First-principles data

Q: What does DFT (r2SCAN) give for C15 ZrZn2 [Fd-3m]?
A: The cell volume per atom is 16.5 Å3/atom.
Measurements on it find a volume of 16.86 Å³/atom (diffraction).

Task: estimate the DFT (LDA) result for PbFCl-type BaFCl (at 6 GPa).
Answer: cell volume per atom 19.9 Å3/atom
Experimentally, BaFCl (P4/nmm) at ambient pressure has a volume of 23.25 Å³/atom (diffraction).